| Compound | Symmetry | System | Theory | Result | observed |
|---|---|---|---|---|---|
| CsLiSO4 | Pnma | - | optB88-vdW | lattice constant a 8.567 Å; lattice constant b 5.461 Å; lattice constant c 9.606 Å | a = 8.809, b = 5.449, c = 9.444 Å (diffraction, on the paper's own axes) |
| Cs2H2SiP4O14 | P-1 | (001) surface, O termination above Cs, from the bulk band edges | r2SCAN | surface ionization energy 6.84 eV | - |